Simulation summary

Within r2SCAN+U+rVV10, rubidium calcium manganese chloride (Rb<sub>3</sub>CaMn<sub>2</sub>Cl<sub>9</sub>) (P-3m1) is found to have a calculated min. direct gap of 4.91 eV.
Ta<sub>2</sub>Ga intermetallic (P4<sub>2</sub>/mnm) was studied in DFT (r2SCAN), where its area-averaged γ of the equilibrium crystal shape (ECS) equals 2.463 J m-2, its Wulff shape flatness equals 1, its crystal elongation from the Wulff construction equals 1.03, its sphericity of the equilibrium crystal shape equals 0.97 and its E<sub>form</sub> (5 nm NP) equals 0.041 eV per atom.
ordered Ba<sub>3</sub>SI<sub>1.5</sub>Br<sub>0.5</sub> (C2/m) was studied in r2SCAN+rVV10, where its S-site V<sub>zz</sub> equals 0.26 ×10²¹ V/m², its EFG asymmetry parameter η at the S site equals 0.26, its S NQCC (absolute value) equals 0.437 MHz, its frequency of the uppermost S NQR line equals 0.221 MHz, its Br-site V<sub>zz</sub> equals -0.46 ×10²¹ V/m² and its EFG asymmetry parameter η at the Br site equals 0.61.
Within DFT (r2SCAN), potassium barium oxide (K<sub>14</sub>Ba<sub>2</sub>O<sub>9</sub>) (P-3) is found to have a hole effective mass m<sub>h</sub>* in the (001) plane of 18 m0 and a hole effective mass along the c axis of 37 m0.
Electrons in rhombohedral UCaO<sub>4</sub> was studied in r2SCAN + SOC (remark: The electrons are so heavy that they may hop rather than move in bands, which the calculation assumes), where its S at carrier concentration 1e+18 cm⁻³ and T = 900 K equals -879 uV/K, its S at carrier concentration 1e+19 cm⁻³ and T = 900 K equals -681 uV/K, its S at carrier concentration 1e+20 cm⁻³ and T = 900 K equals -482 uV/K and its S at carrier concentration 1e+21 cm⁻³ and T = 900 K equals -282 uV/K.
Within r2SCAN with HSE06 band edges, Cr on Si's site in BaSi2O5 (C2/c) (site 8f at 0.07 0.11 0.77) is found to have a number of unpaired electrons (q = +2) of 0.00, a number of unpaired electrons (q = +1) of 1, a number of unpaired electrons (q = 0) of 2, a number of unpaired electrons (q = -1) of 3 and a number of unpaired electrons (q = -2) of 4.
As measured, BaAl2O4 (P63) has an optical gap of 6.5 eV (roughly, at 10 K, by ultraviolet excitation spectroscopy, on a powder) and a band gap of 5.8 eV (approximate). Within hybrid DFT (HSE06), BaAl2O4 (P6322) is found to have a calculated min. direct gap of 5.76 eV and a calculated E<sub>g</sub>^SOC of 5.61 eV.
Fluorine incorporated on the sulfur sublattice in platinum sulfide (PtS<sub>2</sub>) (R-3m) was studied in r2SCAN+rVV10 with HSE06 band edges, where its spectral width of the emission at T = 300 K (h⁺ capture, initial q = 0) equals 0.20 eV.